Calculated properties

Compound; Symmetry; measured; Theory; Equilibrium volume at 300 K [Å3/atom]; Density at 300 K [g/cm^3]; Static bulk modulus [GPa]; Bulk modulus K at T = 0 K [GPa]; Bulk modulus K at T = 300 K [GPa]; Cp(300 K) [J/(mol K)]
LaCoIn5; P4/mmm, tetragonal; -; DFT (r2SCAN); 23.94; 7.65; 63; 62; 59; 177.8
LaY3O6; Ia-3, cubic; -; DFT (r2SCAN); 15.89; 5.24; 143; 140; 138; 208
Al8SbAs7; F-43m, cubic; -; DFT (r2SCAN); 23.82; 3.76; 72; 71; 71; 355
zinc-blende ZnS; -; volume = 19.09 Å³/atom (diffraction), density = 4 g/cm³ (sphalerite, natural, 1.18 wt% Fe), bulk modulus = 77.6 GPa (zincblende), heat capacity = 46 J/(mol K) (sphalerite); DFT (r2SCAN); 19.74; 4.10; 79; 77; 76; 45.2
Cd3Te2S; P3m1, trigonal; -; r2SCAN+rVV10; 31.36; 5.51; 47; 46; 46; 144.6
In7GaO12; C2/c, monoclinic; -; DFT (r2SCAN); 12.80; 6.91; 172; 168; 165; 400
Ni4Ge3Si; P21/m; -; DFT (r2SCAN); 13.10; 7.62; 153; 150; 146; 188.8
CuAlTeSe; Cc; -; DFT (r2SCAN); 24.64; 5.01; 63; 62; 60; 94.0
WMoSe4; P-6m2, hexagonal; -; r2SCAN+rVV10; 20.85; 7.91; 37; 36; 34; 138.0
Sc3S; Cmcm, orthorhombic; -; DFT (r2SCAN); 20.26; 3.42; 73; 71; 69; 95.6
corundum-type In2O3; -; "volume = 12.61 Å³/atom (diffraction), density = 7.3115 g/cm³ (α, corundum), bulk modulus = 176 GPa (powder, room-temperature X-ray diffraction in a diamond anvil cell); In2O3 (Ia-3): heat capacity = 92 J/(mol K) (298.15 K)"; DFT (r2SCAN); 12.87; 7.16; 173; 169; 167; 100.5
wurtz-kesterite Ag2ZnSiS4; -; density = 4.366 g/cm³ (monoclinic, calculated from X-ray cell); DFT (r2SCAN); 21.07; 4.31; 67; 65; 64; 179.2
α-SnO; P4/nmm, tetragonal; volume = 18.13 Å³/atom (296 K, diffraction), density = 6.446 g/cm³ (tetragonal, 273 K), bulk modulus = 35 GPa, heat capacity = 44.31 J/(mol K) (298 K); r2SCAN+rVV10; 17.48; 6.40; 33; 32; 29; 43.6
SrPtSb; P-6m2; -; r2SCAN+rVV10; 26.85; 8.34; 59; 59; 57; 75.0
NbP; I4_1md, tetragonal; density = 6.5 g/cm³ (tetragonal, 298 K), bulk modulus = 207 GPa (synchrotron XRD in a diamond anvil cell); DFT (r2SCAN); 16.07; 6.40; 193; 190; 189; 43.4
SC16 GaAs; Pa-3; "GaAs (F-43m): volume = 22.59 Å³/atom (diffraction); GaAs (cubic, F-43m): bulk modulus = 75 GPa; GaAs (zincblende, F-43m): density = 5.36 g/cm³, heat capacity = 50.6 J/(mol K) (300 K)"; DFT (r2SCAN); 21.28; 5.64; 68; 67; 66; 47.2
Nb2O2F3; C2/c, monoclinic; volume = 12.79 Å³/atom (296 K, diffraction); DFT (r2SCAN); 12.99; 5.02; 102; 101; 100; 141.4
H-type La2Si2O7; -; "volume = 13.17 Å³/atom (diffraction); La2Si2O7 (type G (pseudo-orthorhombic, P21/n), P21/c): density = 4.61 g/cm³ (powder, 293 K, pycnometer)"; DFT (r2SCAN); 13.41; 5.02; 80; 78; 76; 195
tetragonal spinel Mn3O4; -; volume = 11.25 Å³/atom (295 K, diffraction), density = 4.8 g/cm³ (hausmannite, artificial oxide, specific gravity), bulk modulus = 137.4 GPa, heat capacity = 33.29 cal/(mol K) (I, 298 K); r2SCAN+U; 11.43; 4.75; 140; 136; 133; 136.5
Ba2ZnTeO6; Fm-3m, cubic; Ba2ZnTeO6 (12-layer polytype, R-3m): bulk modulus = 108 GPa (powder, synchrotron X-ray diffraction in a diamond anvil cell with neon); DFT (r2SCAN); 13.73; 6.82; 132; 128; 124; 210
Co2N; Pnnm, orthorhombic; volume = 9.52 Å³/atom (diffraction), density = 7.66 g/cm³ (X-ray density); DFT (r2SCAN); 9.33; 7.82; 191; 182; 174; 65.4
zircon LuVO4; -; volume = 12.80 Å³/atom (298 K, diffraction), density = 6.266 g/cm³ (zircon-type, single crystal, 296 K, X-ray density, single-crystal X-ray diffraction), bulk modulus = 147 GPa (powder, high-pressure X-ray diffraction in methanol-ethanol); DFT (r2SCAN); 12.83; 6.25; 150; 147; 146; 111.6
thortveitite (Sc2Si2O7); C2/m; volume = 11.47 Å³/atom (diffraction), density = 3.39 g/cm³; DFT (r2SCAN); 11.59; 3.36; 171; 168; 167; 183
CuGe2P3; Imm2; "CuGe2P3 (alloy, F-43m): bulk modulus = 86.7 GPa; CuGe2P3 (phase not stated): density = 4.318 g/cm³, heat capacity = 130 J/(mol K) (300 K)"; DFT (r2SCAN); 19.30; 4.33; 89; 87; 86; 132.0